First-principles data

r2SCAN+U+rVV10 run on triclinic C6H12MnO14P2 in P-1, #2 finished: atomic volume = 9 A^3/atom [measured: volume = 9.82 Å³/atom (diffraction)]
DFT-r2SCAN run on BaPdGe2 in Pmmn finished: ΔEf = -0.7 eV/atom
r2SCAN+rVV10 with HSE06 band edges run on cubic AlAs(100)/cubic GaAs(100) heterojunction, lattice match 2 finished: valence band offset Ev(film) − Ev(substrate) = -0.613 eV, conduction band offset Ec(film) − Ec(substrate) = 0.0611 eV [measured: the interface of AlAs with GaAs: valence band offset = 0.4 eV (GaAs's edge is the higher, GaAs-AlAs sequence; reverse sequence differs); the interface of GaAs with AlAs: conduction band offset = 0.29 eV (AlAs's edge is the higher, 300 K)]
r2SCAN+rVV10 run on Sb2CNS3F11 in P-1 finished: atomic volume = 16 A^3/atom [measured: volume = 17.04 Å³/atom (123 K, diffraction)]
r2SCAN+rVV10 run on rock-salt NiO(100) covered by monoclinic CuAl(001) (remark: this method failed a lab check: work of separation) finished: work of separation (WoS) = 2.47 J m-2
r2SCAN shifted to the HSE06 gap run on tetragonal CuMg2GaS4 in I-42m, #121 finished: n⊥c (λ = 589 nm) = 2.35, index of refraction along c at a wavelength of 589 nm = 2.27
DFT-r2SCAN run on rhombohedral YAlO3 in R-3c, #167 finished: cV(298 K) = 0.549 J/(g K)
DFT-HSE06 run on tetragonal CaIn2Te4 in I422, #97, -1.5% (001) biaxial strain finished: theoretical minimum direct band gap = 1.670 eV, reciprocal of the direction-averaged inverse hole effective mass = 0.440 m0, strain-induced change in total energy = 2.688 meV per atom, average in-plane normal stress (+ tensile, − compressive) = -0.829 GPa